DFT results

Within HSE06, the (100) facet of TaNbPd [P4/nmm, #129] (8.2 Å thick layer) is found to have an electronic density of states near the Fermi level (within about 0.2 eV) of 0.593 states/eV per atom.

CaY₂SbN [P4/mmm, #123] was studied in r2SCAN, where its electronic density of states near the Fermi level (within about 0.2 eV) equals 0.587 states/eV per atom, its polarization-averaged intraband plasma energy equals 4.568 eV, its in-plane Drude plasma frequency equals 4.514 eV, its ω_p ∥ c equals 4.674 eV, its ρ_0λ averaged over transport directions equals 13.51 10⁻¹⁶ Ω m² and its ρλ figure of merit for basal-plane transport equals 13.54 10⁻¹⁶ Ω m².

Ti₃Cu₄ [I4/mmm, #139] (ε = -2.4% along [001], all other strain components zero) was studied in r2SCAN, where its electronic density of states near the Fermi level (within about 0.2 eV) equals 0.389 states/eV per atom, its DOS spin polarization near E_F equals -8.23 %, its max. atomic spin moment m_s equals 0.373 Bohr magnetons, its strain energy equals 6.307 meV atom⁻¹ and its uniaxial normal stress (compression negative) equals -5.887 GPa. As measured, unstrained Ti3Cu4 (I4/mmm) has an ordered moment of 0.17 μB (single crystal, for Ti, 5 K, single-crystal neutron diffraction).

MnCu₄In [F4̄3m, #216] (+2% [110] uniaxial strain) was studied in LDA, where its electronic density of states near the Fermi level (within about 0.2 eV) equals 0.313 states/eV per atom, its DOS spin polarization near E_F equals 36.09 % and its max. atomic spin moment m_s equals 3.709 Bohr magnetons. When unstrained MnCu4In (P63mc) is measured, the ordered moment is 4.5 μB (for Mn, at 22 K, by neutron diffraction).

Within r2SCAN+rVV10, Co₄Al₃Si [R3, #146] ([11̄00], [0001] shear strain component = +1.8%) is found to have an electronic density of states near the Fermi level (within about 0.2 eV) of 0.750 states/eV per atom, a strain energy of 1.259 meV atom⁻¹ and a τ of 1.954 GPa.

TiWNbC₃ [P3m1, #156] was studied in HSE06, where its electronic density of states near the Fermi level (within about 0.2 eV) equals 0.260 states/eV per atom.

Within HSE06, the (100) facet of V₁₀Mn [C2/m, #12] (13.7 Å thick layer) is found to have an electronic density of states near the Fermi level (within about 0.2 eV) of 0.918 states/eV per atom.

Within HSE06, FeIrSi2 [P4/mmm] is found to have an electronic density of states near the Fermi level (within about 0.2 eV) of 0.324 states/eV per atom, an average Fermi velocity of 6.482 10⁵ m/s, a Voigt–Reuss–Hill shear modulus of 82.30 GPa, a Hill-averaged Young's modulus of 224.1 GPa, an elastic constant C11 of 350.2 GPa and an elastic constant C12 of 237.2 GPa.

TaF₄ [I4/mmm, #139] was studied in LDA, where its electronic density of states near the Fermi level (within about 0.2 eV) equals 0.522 states/eV per atom, its Voigt–Reuss–Hill shear modulus equals 48.30 GPa, its Hill-averaged Young's modulus equals 121.0 GPa, its elastic constant C11 equals 421.6 GPa, its elastic constant C12 equals 7.28 GPa and its elastic constant C13 equals 4.66 GPa.

Cr₃Al [Pm3̄n, #223] was studied in AM05, where its electronic density of states near the Fermi level (within about 0.2 eV) equals 0.681 states/eV per atom.

Within PBEsol, YMo₅ [P4/mmm, #123] is found to have an electronic density of states near the Fermi level (within about 0.2 eV) of 0.780 states/eV per atom, a polarization-averaged intraband plasma energy of 5.644 eV, an in-plane Drude plasma frequency of 6.282 eV, an ω_p ∥ c of 4.078 eV, a ρ_0λ averaged over transport directions of 8.742 10⁻¹⁶ Ω m² and a ρλ figure of merit for basal-plane transport of 6.934 10⁻¹⁶ Ω m².

Zr₃NiO [Cmcm, #63] (+2% biaxial strain parallel to (001), zero out-of-plane strain) was studied in optB88-vdW, where its electronic density of states near the Fermi level (within about 0.2 eV) equals 0.748 states/eV per atom.

Within LDA, CaIrRuGe₂ [I4̄m2, #119] is found to have an electronic density of states near the Fermi level (within about 0.2 eV) of 0.485 states/eV per atom.

Within MS2, In₃NAsSb [P3m1, #156] is found to have an electronic density of states near the Fermi level (within about 0.2 eV) of 0.167 states/eV per atom.

Mn₄NiGa₅ [P4/mmm, #123] was studied in LDA, where its electronic density of states near the Fermi level (within about 0.2 eV) equals 0.521 states/eV per atom, its DOS spin polarization near E_F equals -24.33 % and its max. atomic spin moment m_s equals 2.436 Bohr magnetons.

CrB-type ScSi [Cmcm, #63] was studied in HSE06, where its electronic density of states near the Fermi level (within about 0.2 eV) equals 0.381 states/eV per atom and its average Fermi velocity equals 6.120 10⁵ m/s.